| Compound | Space group | Method | Result | experiment |
|---|---|---|---|---|
| Fr2EuBr4 | I4/mmm | HSE06 | calculated smallest direct band-gap energy Eg,dir 2.72 eV; calculated energy gap including spin-orbit interaction 2.42 eV | - |
| ordered In0.5Al0.5N | I-42d | GW (G₀W₀@r2SCAN) | calculated smallest direct band-gap energy Eg,dir 2.82 eV; Z_VBM 0.77; quasiparticle renormalization factor Z at the CBM 0.81; calculated energy gap including spin-orbit interaction 2.82 eV; calculated direct band gap with SOC 2.82 eV | In0.5Al0.5N (alloy, wurtzite, P63mc): optical gap 2.56 eV (film, sputtered on sapphire, degenerate n-type 10^20-10^21 cm-3, Burstein-Moss shifted) |
| V3O4F2 | C2/m | HSE06 | calculated smallest direct band-gap energy Eg,dir 2.00 eV | - |
| RbTlBr2 | P4/mmm | HSE06 | calculated smallest direct band-gap energy Eg,dir 3.47 eV; calculated energy gap including spin-orbit interaction 2.36 eV; calculated direct band gap with SOC 3.09 eV | - |
| TlY(BO3)2 | R-3 | HSE06 | calculated smallest direct band-gap energy Eg,dir 4.61 eV; calculated energy gap including spin-orbit interaction 3.94 eV; calculated direct band gap with SOC 4.61 eV | - |
| Na3Ba2NpSe6 | C2/m | r2SCAN+rVV10 | calculated smallest direct band-gap energy Eg,dir 0.81 eV; calculated energy gap including spin-orbit interaction 0.68 eV | - |
| K3Ir2H9 | P6_3/mmc | HSE06 | calculated smallest direct band-gap energy Eg,dir 3.51 eV; calculated energy gap including spin-orbit interaction 3.45 eV; calculated direct band gap with SOC 3.45 eV | - |
| Tl3Sc2SbS6 | C2/m | HSE06 | calculated smallest direct band-gap energy Eg,dir 1.57 eV; calculated energy gap including spin-orbit interaction 1.03 eV; calculated direct band gap with SOC 1.44 eV | - |
| Yb3BiRu4O14 | R-3m | HSE06 | calculated smallest direct band-gap energy Eg,dir 1.36 eV | - |
| Sb2Se2S | R-3m | HSE06 | calculated smallest direct band-gap energy Eg,dir 0.31 eV; calculated energy gap including spin-orbit interaction 0.18 eV; calculated direct band gap with SOC 0.18 eV | Sb2Se2S (alloy, Pnma): band gap 1.25 eV (nanostructure, optical absorption) |
| MgPtSe2 | Immm | HSE06 | calculated smallest direct band-gap energy Eg,dir 1.45 eV; calculated energy gap including spin-orbit interaction 0.18 eV; calculated direct band gap with SOC 1.34 eV | - |
| GaSeS | P1 | HSE06 | calculated smallest direct band-gap energy Eg,dir 1.85 eV; calculated energy gap including spin-orbit interaction 1.82 eV | - |
| ZnIn2VO6 | P1 | HSE06 | calculated smallest direct band-gap energy Eg,dir 2.92 eV | - |
| Ag3ZnF7 | Cm | HSE06 | calculated smallest direct band-gap energy Eg,dir 1.64 eV | - |
| PuIBrCl | Imm2 | HSE06 | calculated smallest direct band-gap energy Eg,dir 3.18 eV | - |
| BaGe2F6 | C2/c | HSE06 | calculated smallest direct band-gap energy Eg,dir 5.36 eV; calculated energy gap including spin-orbit interaction 5.36 eV | - |
| Cs2AgCu2BeF10 | Cm | r2SCAN+U | calculated smallest direct band-gap energy Eg,dir 1.29 eV | - |
| Y3Sc2Al3O12 garnet | - | HSE06 | calculated smallest direct band-gap energy Eg,dir 6.14 eV; calculated energy gap including spin-orbit interaction 6.14 eV | band gap 6.0 eV (garnet, 298 K) |
| RhTaO4 | I4_1md | HSE06 | calculated smallest direct band-gap energy Eg,dir 2.75 eV; calculated energy gap including spin-orbit interaction 2.72 eV | - |
| Cu3Nb2O8 | P-1 | HSE06 | calculated smallest direct band-gap energy Eg,dir 3.35 eV | Cu3Nb2O8 (P-1): band gap 2.5 eV (film, 145 nm, 295 K, UV-vis absorption edge) |
| Ba2CdF6 | Immm | HSE06 | calculated smallest direct band-gap energy Eg,dir 6.87 eV; calculated energy gap including spin-orbit interaction 6.83 eV | - |
| CrTi3Sb2(PO4)6 | P1 | HSE06 | calculated smallest direct band-gap energy Eg,dir 1.28 eV; calculated energy gap including spin-orbit interaction 1.22 eV | - |
| Sr3Al2O6 | P1 | HSE06 | calculated smallest direct band-gap energy Eg,dir 4.89 eV; density ρ 3.63 g/cm3; formation energy with respect to competing phases 103 meV/atom | Sr3Al2O6 (Pa-3): band gap 6.3 eV |
| half-Heusler ZrPtPb | - | r2SCAN | calculated smallest direct band-gap energy Eg,dir 1.69 eV; calculated energy gap including spin-orbit interaction 0.81 eV | - |